First-principles data

With optB88-vdW, we obtain for AsBrMgSr [P4/nmm] a volume of 27.3 Å³/atom.
Calculations on F₉Li₂Rb₃Zn [P3̄m1] with r2SCAN meta-GGA yield a volume of 14.2 Å³/atom.
Calculations on In₄NP₃ [Cm] with r2SCAN+SOC yield a volume of 22.9 Å³/atom.
With HSE06+D3, we obtain for Bi₂Pb₃Se₄Te₂ [R3̄m] a volume of 29.1 Å³/atom.
Calculations on Cd2MgZn3Te6 [P1] with PBEsol+D3 yield a volume of 30.5 Å³/atom.
Calculations on SrNi2B2N [I4/mmm] with r2SCAN meta-GGA yield a volume of 11.2 Å³/atom.
In the lab, C10H5ClO3 (P-1) shows a volume of 10.95 Å³/atom (100 K, diffraction). Calculations on C₁₀H₅ClO₃ [P1̄] with r2SCAN+rVV10 yield a volume of 10.5 Å³/atom.
With r2SCAN meta-GGA, we obtain for Ba₃GaN₃ [R3̄c] a volume of 22.8 Å³/atom.